First-principles data

Nowotny phase Nb₅Si₃N by r2SCAN meta-GGA → B0 217 GPa
YRh₃P (No. 107) by TM → electronic DOS in a window of about ±0.4 eV centered on the Fermi energy 0.635 states/eV per atom
NiCu₂Al₆ (No. 71) by r2SCAN meta-GGA → shortest Ni–Al bond length 2.42 Å, shortest Cu–Al bond length 2.48 Å
Fe₂Pt₂Cu₃ (No. 12) by r2SCAN meta-GGA → shortest Fe–Pt bond length 2.58 Å, NN Cu–Cu separation 2.59 Å
Sc4Pd2Ag (R-3m) by r2SCAN meta-GGA → width of the hyperbolic region 0.00 eV, average interband contribution to Im(ε) in the 800–2500 nm range 36
Cu₃CrO₆ (No. 148) by r2SCAN meta-GGA → density ρ 5.86 g cm⁻³
monoclinic Sr₂CaWO₆, Va_O defect, 4e (0.27, 0.73, 0.45) by HSE06 hybrid DFT (remark: further charges may be stable) → ε(+2/+1) − Ev 3.66 eV, Ec − ε(+2/+1) 0.97 eV, ε(+1/0) − Ev 4.19 eV
CaHf(PO4)2 (C2/m) by r2SCAN meta-GGA → frequency ω of the strongest infrared-active mode 921 cm⁻¹, intensity of the strongest infrared line 2803 km/mol, total infrared intensity 10634 km/mol, maximum polar-mode LO frequency ωLO 1232 cm⁻¹
Ag₃Co(CN)₆ (No. 162) by r2SCAN shifted to the HSE06 gap → zero-frequency electronic refractive index 1.79, optical permittivity ε_opt 3.22, n(589 nm) 1.83, optical anisotropy Δn in the long-wavelength limit 0.103, Δn at 589 nm 0.107, νd 30
Co₂NiAl (No. 123) by OFR2 → cell volume per atom 11.0 A^3/atom
BiAs₂ (No. 12) by HSE06 hybrid DFT → theoretical electronic band gap Eg with SOC included 0.00 eV
CuPtPS₂ (No. 36) by r2SCAN+SOC (remark: The undoped crystal's own electrons and holes change the coefficient by 10 μV/K or more up to 10¹⁹ per cm³ at 300 K, up to 10¹⁹ at 600 K and up to 10²⁰ at 900 K, and the second set's often at heavier doping and lower temperature too. Those values, of which some even have their sign reversed, hang on the gap, and on giving electrons and holes the same relaxation time. r2SCAN usually makes a gap too narrow. HSE06 gives these bands a gap of 0.71 eV) → σ/τ (undoped, 300 K) 0.14 ×10¹⁸ per Ω m s, σ/τ (undoped, 600 K) 1.4 ×10¹⁸ per Ω m s, σ/τ (undoped, 900 K) 3.9 ×10¹⁸ per Ω m s
Y₄Cu₂S (No. 12) by r2SCAN meta-GGA → free-carrier plasma frequency 2.10 eV, √⟨v_F²⟩ 2.51 ×10⁵ m/s, ρλ 30.5 ×10⁻¹⁶ Ω m², minimum plasma frequency 1.42 eV, plasma frequency along the direction where it is highest 2.96 eV, best-axis ρλ 17.0 ×10⁻¹⁶ Ω m²
Cu2Mn3Sn(PO4)6 (P1) by r2SCAN+U → me* at 10° from a 3.6 m₀, effective mass mn* for electrons 21° away from [110] 6.5 m₀
In₃AsP₂ (No. 44) by r2SCAN meta-GGA → total magnetic moment per atom 0.00 μB/atom
Ba₆PtAu (No. 163) by r2SCAN meta-GGA → largest local moment 0.02 μ_B, saturation magnetic polarisation Js 0.01 T, Fermi-level spin polarization magnitude 2 %
BaMgBiH (No. 156) by r2SCAN-L → heat of formation -0.75 eV/atom
Y₂HfIr₃ (No. 123) by r2SCAN meta-GGA → shortest Hf–Ir bond length 2.79 Å, shortest Y–Ir bond length 2.94 Å
CoAsO4 (Imma) by r2SCAN+U → conduction-band density-of-states effective mass 1.3 m₀, conduction band effective density of states Nc at 300 K 3.6e+19 per cm³, splitting between the lowest and second-lowest conduction bands 0.27 eV, valence-band hole effective mass 4.5 m₀, effective hole mass for density of states calculations 17 m₀, hole effective density of states (Nv) at 300 K 1.8e+21 per cm³
CaVF₅ (No. 15) by r2SCAN+U → CBM effective mass 33.00 m₀
Sr3CaMn2O8 (P4mm), (110) surface, ending in half a plane of O over Sr3CaMn2O4, from the bulk band edges by HSE06 hybrid DFT → surface electron affinity (EA) 4.23 eV
Li2Se (I4/mmm) by r2SCAN meta-GGA → cell volume per atom 17.6 A^3/atom; vs expt.: Li2Se (Fm-3m): volume = 18.05 Å³/atom (diffraction)
ScHf₅Rh₆ (No. 65) by r2SCAN meta-GGA → ε″ (interband, 3 eV) 8.0, ε″ (interband, 5 eV) 13
Sr₆ZnAl (No. 65) by GGA-PBEsol → theoretical energy gap 0.00 eV